Ba3SrLi3AgAs4 (Cm)
functional: PBEsol
mean atomic volume: 26 Å³ per atom

MnAl3Ge (P-1)
functional: r2SCAN
mean atomic volume: 15 Å³ per atom

Sr8Ga3N8 (C2/m)
functional: r2SCAN
mean atomic volume: 19 Å³ per atom

RbP3 (I4/mcm)
functional: r2SCAN
mean atomic volume: 34 Å³ per atom

Ca3Ga2Al4 (C2/m)
functional: r2SCAN
mean atomic volume: 23 Å³ per atom

BaMgAg2Al (I-4m2), -1% uniaxial strain along [110]
functional: MACE-MPA-0 (machine-learned potential)
mean atomic volume: 25 Å³ per atom

La2O2Te (I4/mmm)
functional: PET-OMAD-S (machine-learned potential)
mean atomic volume: 21 Å³ per atom
experiment: volume 22.26 Å³/atom (diffraction)

TiTaSbO6 (P-1)
functional: r2SCANh
mean atomic volume: 12 Å³ per atom

Au2Ni3 (I4/mmm), at 3 GPa
functional: r2SCAN
mean atomic volume: 13 Å³ per atom

Cd3Be2O5 (P-421m)
functional: r2SCAN
mean atomic volume: 11 Å³ per atom

CaHgTi2O6 (P42212)
functional: r2SCAN
mean atomic volume: 11 Å³ per atom

ordered Hg0.2Cd0.8S0.2Te0.8 (R3m)
functional: Stillinger-Weber (force field)
mean atomic volume: 32 Å³ per atom

ordered KHg0.5Zn1.5F6 (C2/m)
functional: r2SCAN
mean atomic volume: 16 Å³ per atom

GeSe3S (Ama2)
functional: r2SCAN
mean atomic volume: 30 Å³ per atom

PaMnGe (C2/m)
functional: r2SCAN
mean atomic volume: 18 Å³ per atom

SrLaAlO4 (P21/c)
functional: HSE06
mean atomic volume: 14 Å³ per atom

ordered Cd0.5Zn0.5Te0.5S0.5 (Cc)
functional: HSE06
mean atomic volume: 27 Å³ per atom

ordered Al0.5Ga0.5N (P3m1)
functional: PET-OMat-S+D3(BJ) (machine-learned potential)
mean atomic volume: 11 Å³ per atom

RbK2BAs2 (C2/c)
functional: r2SCAN+rVV10
mean atomic volume: 32 Å³ per atom

HfWCr4 (F-43m)
functional: r2SCAN
mean atomic volume: 14 Å³ per atom

LiGdHfO4 (Pnma)
functional: r2SCAN
mean atomic volume: 12 Å³ per atom

ScZrCdZn (P4mm)
functional: r2SCAN
mean atomic volume: 20 Å³ per atom

Sr3AsI3 (I4132)
functional: r2SCAN
mean atomic volume: 40 Å³ per atom

AlF3 (P4/mbm)
functional: r2SCAN
mean atomic volume: 12 Å³ per atom
experiment: AlF3 (R-3c): volume 10.90 Å³/atom (diffraction)

Rh3Zn (Pm-3m)
functional: MS0
mean atomic volume: 14 Å³ per atom

Sc2Mo4Zn3C3 (C2/c)
functional: r2SCAN
mean atomic volume: 14 Å³ per atom

ordered Sn0.8Si0.2O2 (P21)
functional: r2SCAN+rVV10
mean atomic volume: 12 Å³ per atom

Nb2NiBi (P21/m), -0.5% biaxial strain in the (010) plane
functional: r2SCAN
mean atomic volume: 18 Å³ per atom

CsYIn2BrCl5 (P1)
functional: r2SCAN
mean atomic volume: 36 Å³ per atom

Ag2HfGeO5 (Pbcn)
functional: r2SCAN
mean atomic volume: 14 Å³ per atom

Hf2Mo2CN2 (Imm2)
functional: PET-OMat-S (machine-learned potential)
mean atomic volume: 12 Å³ per atom

Ba3WInP4 (P21/m)
functional: r2SCAN
mean atomic volume: 28 Å³ per atom